DFT results

La₃CuAl₃Sn₂ intermetallic (P6̄2m), 119Sn Mössbauer spectrum
functional: r2SCAN
Sn isomer shift relative to CaSnO₃ or SnO₂: 1.97 mm/s
electric quadrupole splitting at the tin nucleus: 1.66 mm/s
Sn-site V_zz: -20.0 ×10²¹ V/m²
quadrupole asymmetry parameter for tin: 0.00

MnAlSn (Pnma)
functional: PET-OMat-S (machine-learned potential)
frequency of the lowest Γ-point optical mode (negative values denote imaginary frequencies): 85.75 cm⁻¹

cubic perovskite SrNbO₃
functional: r2SCAN
average volume per atom: 13.2 Å³/atom
experimental value: SrNbO3 (Pnma): volume = 13.07 Å³/atom (diffraction)

MgMn₂Rh₃ intermetallic (P4/mmm)
functional: r2SCAN
C11: 240 GPa
C12: 131 GPa
C13: 110 GPa
C33: 231 GPa
C44: 90.3 GPa
C66: 103 GPa

NiAgSn₆ intermetallic (P3̄)
functional: PET-OMat-S (machine-learned potential)
average volume per atom: 24.7 Å³/atom

sodium neodymium promethium telluride Na₃NdPm₂Te₆ (C2/m)
functional: r2SCAN+rVV10 shifted to the HSE06 gap
refractive index n for 589 nm light polarised normal to (001): 2.82
refractive index for 589 nm light polarised parallel to the a-axis: 3.15
refractive index along the b axis at 589 nm: 3.15

SrLaAgZn intermetallic (P4mm)
functional: r2SCAN
average volume per atom: 28.4 Å³/atom

RuO4 (I-42m), at 6 GPa
functional: r2SCAN+rVV10
average volume per atom: 12.1 Å³/atom

SrAlSn3 (C2/m)
functional: r2SCAN
Fermi-level DOS projected onto Sr 4d orbitals (per eV per Sr atom): 0.23
Fermi-level DOS projected onto Al 3p orbitals (per eV per Al atom): 0.27
Fermi-level DOS projected onto Sn 5s orbitals (per eV per Sn atom): 0.058
Fermi-level DOS projected onto Sn 5p orbitals (per eV per Sn atom): 0.35

NiAgSn₂ intermetallic (P2₁/m), -4.5% uniaxial strain along [010], other dimensions held
functional: PBEsol
average nearest-neighbor distance: 2.627 Å
shortest center-to-vertex distance in the Sn coordination polyhedron: 2.618 Å
longest Sn–X distance (X = first-shell neighbor): 3.369 Å

magnesium manganese oxide MgMnO₃ (R3̄)
functional: HSE06
remark: not the ground state
average volume per atom: 9.6 Å³/atom

lanthanum bismuth sulfide La₄Bi₂S₉ (Pnma), antisite S on the Bi sublattice, site 4c at 0.06 0.25 0.57
functional: r2SCAN+rVV10 with HSE06 band edges
zero-phonon transition energy for electron capture by the q = +1 defect: 0.89 eV
classical electron capture barrier for charge state +1: 0.00 eV

Sc₄AsS₃ (I4/mmm)
functional: r2SCAN
calculated electronic band gap: 0.00 eV

Cu₄GeO₄ (Pcca)
functional: r2SCAN
formation energy per atom: -0.89 eV/atom

sodium bismuth indium sulfide Na₂BiInS₄ (P2/m)
functional: r2SCAN shifted to the HSE06 gap
calculated absorption onset relative to the band gap: 0.85 eV
direct-transition absorption onset at α = 10 × 10⁴ cm⁻¹: 3.18 eV
589 nm absorption coefficient due to k-conserving transitions: 0.00 per μm
theoretical maximum power conversion efficiency of a 0.5 μm thick solar cell from direct absorption: 5.1 %

barium lutetium silver selenide BaLuAgSe₃ (Cmcm)
functional: r2SCAN+rVV10
Lu-site V_zz: 6.19 ×10²¹ V/m²
quadrupole asymmetry parameter for lutetium: 0.08
modulus of the lutetium nuclear quadrupole coupling e²Qq/h: 522 MHz
highest zero-field quadrupole resonance frequency of the Lu nuclei: 112 MHz

barium indium aluminum oxide Ba₃InAl₂O₈ (C2/m)
functional: HSE06
calculated direct band gap: 2.42 eV

BaAg2SiSe2Te2 (C2), (100) surface, 7.3 Å film
functional: HSE06
surface energy γ: 0.17 J/m^2

ordered In₀.₅Al₀.₅N (R3m)
functional: r2SCAN
frequency of the lowest Γ-point optical mode (negative values denote imaginary frequencies): 64.48 cm⁻¹

Eu₂FeSbO₆ (C2/m)
functional: r2SCAN+U
magnetization M: 0.90 μB/atom

Al7As6Sb (R3m), neutral As vacancy (site 5 of 6), 42-atom cell, from the pure elements
functional: PBEsol
E_form: 3.88 eV

ScTaFe₂ intermetallic (Fm3̄m)
functional: r2SCAN
electronic density of states at the Fermi level N(E_F): 0.36 per eV per atom

ordered K₂.₅Na₀.₅OBr (Amm2)
functional: r2SCAN+rVV10
d_NN(Na–O): 2.20 Å
d_NN(K–O): 2.59 Å
d_NN(K–Br): 3.43 Å

calcite-type GaBO₃
functional: r2SCAN
E_hull: 0.0 meV/atom
cohesive energy (E_coh): 5.85 eV/atom
theoretical density: 4.98 g/cm³